## MoSi2-type Ti2Zn (space group I4/mmm)
r²SCAN, harmonic, at constant volume results
lattice specific heat at 298 K in the harmonic approximation (r2SCAN): 69.3 J/(mol K)

## Ag$_2$BaZn$_3$ (space group C2/m, monoclinic)
r2SCAN results
convex hull distance ΔE$_{hull}$: 83 meV atom⁻¹
cohesive energy of the solid: 2.19 eV atom⁻¹
total density of states (TDOS) at E$_F$: 0.39 per eV per atom
bare linear specific-heat coefficient γ$_b$: 5.52 mJ/(mol K²)
mass density: 6.84 g/cm^3

## FeZn$_4$ (space group I4/m, tetragonal)
r2SCAN results
convex hull distance ΔE$_{hull}$: 52 meV atom⁻¹
cohesive energy of the solid: 2.08 eV atom⁻¹
total density of states (TDOS) at E$_F$: 0.38 per eV per atom
bare linear specific-heat coefficient γ$_b$: 4.45 mJ/(mol K²)
mass density: 7.87 g/cm^3

## NTa$_8$ (space group P4$_2$/mnm, tetragonal)
r2SCAN results
convex hull distance ΔE$_{hull}$: 7 meV atom⁻¹
cohesive energy of the solid: 7.95 eV atom⁻¹
total density of states (TDOS) at E$_F$: 0.71 per eV per atom
bare linear specific-heat coefficient γ$_b$: 15.03 mJ/(mol K²)
mass density: 16.22 g/cm^3
spin-orbit-corrected formation energy per atom: -0.348 eV atom⁻¹

## LaMg3 (space group Fm-3m)
r2SCAN results
convex hull distance ΔE$_{hull}$: 0.0 meV atom⁻¹
cohesive energy of the solid: 2.42 eV atom⁻¹
total density of states (TDOS) at E$_F$: 0.47 per eV per atom
bare linear specific-heat coefficient γ$_b$: 4.44 mJ/(mol K²)
mass density: 3.33 g/cm^3
expt.: Sommerfeld coefficient = 3.7 mJ/(mol K²) (specific heat)

## Co3In2S2 (space group R-3m)
r2SCAN results
convex hull distance ΔE$_{hull}$: 74 meV atom⁻¹
cohesive energy of the solid: 3.88 eV atom⁻¹
total density of states (TDOS) at E$_F$: 0.07 per eV per atom
bare linear specific-heat coefficient γ$_b$: 1.12 mJ/(mol K²)
mass density: 7.03 g/cm^3
expt.: Sommerfeld coefficient = 42 mJ/(mol K²) (from the heat capacity, on a single crystal)

## CrNiTe$_3$ (space group R$\bar{3}$, rhombohedral)
r2SCAN results
convex hull distance ΔE$_{hull}$: 92 meV atom⁻¹
cohesive energy of the solid: 3.24 eV atom⁻¹
total density of states (TDOS) at E$_F$: 0.33 per eV per atom
bare linear specific-heat coefficient γ$_b$: 3.90 mJ/(mol K²)
mass density: 6.89 g/cm^3
spin-orbit-corrected formation energy per atom: -0.246 eV atom⁻¹

## Nb$_3$Sc$_2$Si$_4$ (space group Pnma, orthorhombic)
r2SCAN results
convex hull distance ΔE$_{hull}$: 0.0 meV atom⁻¹
cohesive energy of the solid: 5.98 eV atom⁻¹
total density of states (TDOS) at E$_F$: 0.33 per eV per atom
bare linear specific-heat coefficient γ$_b$: 6.93 mJ/(mol K²)
mass density: 5.28 g/cm^3